## cubic RhBiTe [P2_13]
DFT (r2SCAN) results
volume: 23.6 Å³/atom

## monoclinic Tl4SiS4 [Cc]
r2SCAN+rVV10 results
density: 6.67 g/cm³
energy above competing phases: -26 meV/atom
cohesive energy: 3.57 eV/atom
observed: Tl4SiS4 (monoclinic): density 6.59 g/cm³ (calculated from lattice parameters, X-ray)

## hexagonal AlCu [P6_3/mmc]
DFT (r2SCAN) results
elastic Debye temperature: 423.7 K

## SrCd2Sb2 [P-3m1]
DFT (PBEsol) results
formation energy: -0.50 eV/atom

## tetragonal Al2BeTe4 [I-4]
r2SCAN+rVV10 results
formation energy: -0.51 eV/atom

## rhombohedral MnMgGd2O6 [R-3]
a test of r2SCAN+U's magnetic order (no splitting calculated) results
mean altermagnetic splitting in HSE06: 0.000 eV

## Sc2NbSb3 [R-3m]
DFT (PBE) results
formation energy: -0.62 eV/atom

## monoclinic SnZrS4 [P2/m], ultrathin sheet, layer count 2
PET-MAD-S 1.6+D3(BJ) (machine-learned potential) results
cleavage energy: 0.34 J/m2

## KMgCl3 [Pm-3m]
DFT (PBE) results
lowest optical phonon at the zone centre (negative if imaginary): 54.95 cm⁻¹

## rhombohedral Al4SrLi2 [R-3m]
DFT (r2SCAN) results
magnetic moment: 0.00 μB/atom

## monoclinic Mo5VK2S6 [Pm]
DFT (PBE) results
formation energy: -0.83 eV/atom

## tetragonal LiBSnO4 [I-4]
DFT (PBEsol) results
remark: doubtful
hole mass (harmonic mean over directions): 2.634 m_e

## orthorhombic PdPtFe2 [Pmmm]
SCAN results
remark: doubtful: it includes the strain energy of another functional's geometry
formation energy: -0.34 eV/atom

## cubic AlPd2Mg [Fm-3m], non-spin-polarized
DFT (r2SCAN) results
density: 7.40 g/cm³
cohesive energy: 4.21 eV/atom
states at Fermi level: 0.36 per eV per atom

## face-centered cubic Pt, +4.5% uniaxial deformation along [110], cell otherwise fixed
MACE-MPA-0 (machine-learned potential) results
energy relative to the unstrained cell: 27.18 meV/atom
uniaxial stress, positive in tension: 11.51 GPa

## cubic PbMg3Se4 [Pm-3m]
DFT (PBEsol) results
density of states within about 0.4 eV of the Fermi level: 0.050 states/eV per atom
shear modulus (Hill average): 36.38 GPa
Young's modulus (Hill average): 90.85 GPa
highest zone-centre vibration of the computed cell: 168.2 cm⁻¹
energy of mixing from PbSe and MgSe in the Fm-3m structure: 108.6 meV/atom
Poisson's ratio (Hill average): 0.249

## Ac3Po4 [I-43d]
DFT (r2SCAN) results
formation energy: -1.55 eV/atom

## tetragonal KCs5As2 [P4/mmm]
r2SCAN+rVV10 results
volume: 40.5 Å³/atom

## cubic PtCuAg [F-43m]
DFT (r2SCAN) results
lowest optical phonon at the zone centre (negative if imaginary): 137.2 cm⁻¹
electron-phonon coupling constant λ: 0.130
electrons' mean free path at 300 K: 25.16 nm

## hexagonal BAs [P6_3/mmc]
DFT (r2SCAN) results
formation energy: 1.04 eV/atom

## hexagonal PtKSb [P-6m2]
DFT (r2SCAN) results
formation energy: -0.47 eV/atom

## monoclinic PdTeS [P2_1]
r2SCAN+rVV10 results
calculated band gap: 0.63 eV

## orthorhombic AuLi3O2 [Fmmm]
DFT (r2SCAN) results
volume: 12.1 Å³/atom

## alpha-Sn [Fd-3m], +3% equibiaxial strain in (001), other strain components zero
MACE-MPA-0 (machine-learned potential) results
energy relative to the unstrained cell: 14.61 meV/atom
mean in-plane stress, positive in tension: 2.026 GPa

## tetragonal TlNaF4 [I4_1/amd]
DFT (r2SCAN) results
static dielectric constant: 8.3

## orthorhombic VCuCs2S4 [Fddd]
r2SCAN+rVV10 results
density: 3.69 g/cm³
energy above competing phases: -23 meV/atom
cohesive energy: 4.12 eV/atom

## tetragonal NiZr2 [I4/mcm], [100] axis strained uniaxially by +2.4%
DFT (LDA) results
volume: 17.3 Å³/atom
observed: unstrained NiZr2 (I4/mcm): volume 18.47 Å³/atom (diffraction)

## tetragonal AlAuCl4 [P-42c]
HSE06+D3 results
magnetic moment: 0.00 μB/atom

## trigonal GeS [P-3m1]
r2SCAN+D4 results
volume: 26.0 Å³/atom
observed: GeS (Pnma): volume 20.48 Å³/atom (diffraction)

## hexagonal RbCdCO3F [P-6m2]
DFT (r2SCAN) results
volume: 14.6 Å³/atom
observed: RbCdCO3F (P-6c2): volume 15.23 Å³/atom (293 K, diffraction)

## Rb2Al2Sb2O7 [P-3m1]
hybrid DFT (HSE06) results
magnetic moment: 0.00 μB/atom

## hexagonal GaAuSc [P6_3mc]
DFT (r2SCAN) results
density of states within about 0.2 eV of the Fermi level: 0.498 states/eV per atom